{"formula": "AcFI2", "case": "Br(I) in a sheet, 1 in every 18 substituted", "xc": "r²SCAN", "cell parameter a [Å]": 4.447, "vertical height h between the lowest and highest atoms [Å]": 4.590, "⟨dNN⟩ (dopant site, 6-fold coordination) [Å]": 3.212, "relative change in area per atom [%]": -0.206}
{"formula": "orthorhombic VBiO4", "case": "electrons", "xc": "r2SCAN + spin-orbit coupling", "S (900 K, doping 1e+18 cm⁻³) [uV/K]": -827, "S (900 K, doping 1e+19 cm⁻³) [uV/K]": -628, "S (900 K, doping 1e+20 cm⁻³) [uV/K]": -430, "S (900 K, doping 1e+21 cm⁻³) [uV/K]": -230}
{"formula": "Au5Pd6La", "sg": "Immm, No. 71", "xc": "r²SCAN", "worst-axis resistivity scaling figure of merit ρ0 × λ [×10⁻¹⁶ Ω m²]": 28.4}
{"formula": "glassy lanthanum-aluminum-oxygen (20 at.% La, 20 at.% Al and 60 at.% O)", "case": "P(O), site-averaged", "xc": "HSE", "remark": "this method failed its lab check; a learned potential made the glass", "effective correlation energy U_eff at q = 0 [eV]": -1.00}
{"formula": "BaSnGePN5", "sg": "P212121", "xc": "r2SCAN+rVV10", "mean atomic volume [A^3/atom]": 14.4}
{"formula": "RbYS4", "sg": "P4/nbm", "case": "at 300 K", "xc": "r²SCAN", "ω at 50% κph accumulation [cm-1]": 57, "ω at 90% κph accumulation [cm-1]": 158}
{"formula": "PbSr2O4", "sg": "Pbam, No. 55", "xc": "HSE", "calculated Eg (direct) [eV]": 2.83, "experiment": "optical gap 1.75 eV (roughly, at room temperature, by diffuse reflectance, on a powder)"}
{"formula": "ZnAg2Ba8", "sg": "C2/m, No. 12", "xc": "r²SCAN", "silver site moment [μB]": 0.04, "zinc site moment [μB]": -0.21}
{"formula": "sinoite (Si2ON2)", "case": "As(N)", "xc": "r2SCAN with HSE06 band edges", "remark": "further charges may be stable", "ZPL for capture of a valence-band hole (initial charge state -2) [eV]": 5.10, "Franck–Condon shift for hole capture at charge -2 [eV]": 2.19, "luminescence band maximum for radiative capture of a hole by the defect with charge -2 [eV]": 2.91, "spectral width of the emission at room temperature (h⁺ capture, initial q = -2) [eV]": 0.85}
{"formula": "SnGa2O4", "sg": "Ama2, No. 40", "xc": "r²SCAN", "maximum polar-mode LO frequency ωLO [cm-1]": 825}
{"formula": "Cr4La3SrO12", "sg": "Cm, No. 8", "xc": "r2SCAN+U", "minimum chromium–oxygen bond distance d_min [Å]": 1.93, "minimum lanthanum–oxygen bond distance d_min [Å]": 2.43, "minimum strontium–oxygen bond distance d_min [Å]": 2.49}
{"formula": "Ta2NiZn3", "sg": "P63/mmc", "xc": "r²SCAN", "shear elastic modulus [GPa]": 103, "Young's modulus (Y) [GPa]": 260, "ν": 0.26, "theoretical density [g cm⁻³]": 12.2, "modulus of hydrostatic compression [GPa]": 182, "elastic anisotropy index Aᵁ": 0.02}
{"formula": "PtMg4Sr", "sg": "Pmma, No. 51", "xc": "r²SCAN", "bulk modulus B0 [GPa]": 40}
{"formula": "AlGaIn2S6", "sg": "C2/c, No. 15", "xc": "r²SCAN", "second-order elastic constant C11 [GPa]": 54.4, "second-order elastic constant C12 [GPa]": 36.7, "second-order elastic constant C13 [GPa]": 18.3, "second-order elastic constant C22 [GPa]": 62.7, "second-order elastic constant C23 [GPa]": 22.9, "second-order elastic constant C33 [GPa]": 58.8}
{"formula": "PdIr4Sc5", "sg": "P4/mmm, No. 123", "xc": "r2SCAN-L", "remark": "doubtful", "DOS within ~0.2 eV of EF [states/eV per atom]": 0.283}
{"formula": "CdLiPSe4", "sg": "I-4, No. 82", "xc": "r2SCAN+rVV10", "electron effective mass [m₀]": 1.20}